At the r2SCAN meta-GGA level, a titanium digermanide contact on aluminum antimonide (001) shows an areal energy density of the interface of 1.12 J m⁻². According to HSE06 hybrid DFT, the (010) surface of Fr<sub>2</sub>I<sub>5</sub>Tl<sub>3</sub> (space group C2/m) (t<sub>film</sub> = 7.6 Å) has an average nearest-neighbour interatomic distance of 3.436 Å, a film thickness (nucleus to nucleus) of 5.727 Å and a closest atom–atom distance of 3.205 Å. At the r2SCAN + SOC level, holes in GaS (space group R-3m) shows a Seebeck coefficient S at T = 900 K and doping concentration 1e+18 cm⁻³ of 625 μV/K, a Seebeck coefficient S at T = 900 K and doping concentration 1e+19 cm⁻³ of 427 μV/K, a Seebeck coefficient S at T = 900 K and doping concentration 1e+20 cm⁻³ of 234 μV/K and a Seebeck coefficient S at T = 900 K and doping concentration 1e+21 cm⁻³ of 76 μV/K. At the PBEsol ΔSCF, scaled to measurement level, CaGdLuO<sub>4</sub> (space group Imma) shows an estimated lowest 4f→5d absorption energy of Ce³⁺ of 2.72 eV. According to r2SCAN meta-GGA, Cs<sub>2</sub>Cu<sub>3</sub>F<sub>12</sub>Zr (space group R-3m) has an average volume per atom of 16.8 Å^3/atom. As measured, it has a volume of 16.79 Å³/atom (292 K, diffraction). According to HSE06 hybrid DFT, Ca3Y3ScS8 (space group R-3m) has a calculated band gap of 0.00 eV. According to HSE12s, cuprous nitrate (space group R-3c) has a calculated band gap of 1.83 eV. At the r2SCAN + SOC level, BaSrSiSe4 (space group P21/m) shows a VB spin splitting of 0.00 meV, a valence-band linear Rashba/Dresselhaus spin-splitting coefficient of 0.00 eV Å, a conduction-band spin splitting of 0.00 meV and a conduction-band spin-splitting coefficient α of 0.00 eV Å. According to r2SCAN+U, Ba<sub>2</sub>FeInO<sub>5</sub> (space group Cmc2<sub>1</sub>) (at a temperature of 300 K) has a 3rd-order/2nd-order force ratio in percent for thermal displacements with classical statistics of 19, a percent of heat-carrying phonon scattering due to four-phonon processes of 10 and a coherences' conductivity κ<sub>C</sub> as a percentage of total lattice thermal conductivity of 13. According to r2SCAN meta-GGA, Nd2Ti2O7 (space group P21) has a C<sub>44</sub> of 53.6 GPa, a C<sub>55</sub> of 83.7 GPa, a C<sub>66</sub> of 123 GPa, a C<sub>15</sub> of 0.4 GPa, a C<sub>25</sub> of 1.1 GPa and a C<sub>35</sub> of 0.1 GPa. At the r2SCAN meta-GGA level, Ag<sub>2</sub>GeTe<sub>4</sub>Zn (space group I-4) (applied [100]–[001] shear of +2.4%) shows an energy difference ΔE with respect to the unstrained lattice of 1.279 meV/atom and a shear stress σ<sub>s</sub> of 0.565 GPa. According to r2SCAN meta-GGA, Ca3MgB8O16 (space group P21) has an optical dielectric constant of 2.75, a frequency of the softest optical mode at the Brillouin-zone center of 66 cm-1 and an ω<sub>max</sub>(Γ) with LO–TO splitting of 1483 cm-1.